Simulation summary

We ran AM05 on a neutral W vacancy (site 1 of 7) in TaW7N8 [Pm] (32-atom cell, from the pure elements) (remark: doubtful: it includes the strain energy of another functional's geometry) and found that its formation energy is -1.79 eV.
We ran r²SCAN+rVV10 on LiAlCl4 [Pmn21] and found that its E_f is -1.95 eV/atom.
When valentinite (Sb2O3) is calculated with r²SCAN with independent particles and HSE06's gap, the IPA optical dielectric constant is 4.68, the Abbe's number is 17.4, the polarization anisotropy of the absorption onset is 0.40 eV, the maximum theoretical power conversion efficiency (PCE) of a solar absorber layer 500 nm thick is 1.9 % and the absorption coefficient at 589 nm is 0.00 per μm.
When VS [Pnma] is calculated with PBEsol, the E_f is -1.05 eV/atom. In the lab, VS (B8, P63/mmc) shows a formation enthalpy of -188 kJ/mol (298 K).
We ran r²SCAN on the (221) facet of B2 RhIn and found that its surface energy σ is 1.45 J/m^2.
We ran r²SCAN on Bi2MgTiO6 [P21/c] and found that its electronic part of the relative permittivity (εel) is 6.53, its frequency of the lowest-lying optical mode is -45 1/cm and its highest Γ-point phonon frequency including LO–TO splitting is 663 1/cm.
When GaSeI [Pmn21] is calculated with r²SCAN, the conduction-band effective mass is 0.29 m_0.
When CsRbMnF6 [F-43m] is calculated with r²SCAN+U, the ρ is 3.85 g cm⁻³ and the ΔE vs. competing phases is 7 meV atom⁻¹.
We ran r²SCAN+D4 on La2I2Br [C2/m] (remark: the crystal is unstable) and found that its decomposition energy for loss of solid I is 2.15 eV per I atom.
When NaYSe2 [R-3m] (-2.4% biaxial strain in the (0001) plane) is calculated with revPBE, the cell volume per atom is 26.0 Å^3/atom.
When 3R-CuRhO2 is calculated with optB88-vdW, the cell volume per atom is 12.2 Å^3/atom. Experiment gives it a volume of 11.71 Å³/atom (diffraction).
We ran r²SCAN on B1 TiC (+1.6% biaxial strain in the (110) plane) and found that its lowest Γ-point phonon frequency excluding acoustic modes (imaginary reported as negative) is 468.5 1/cm.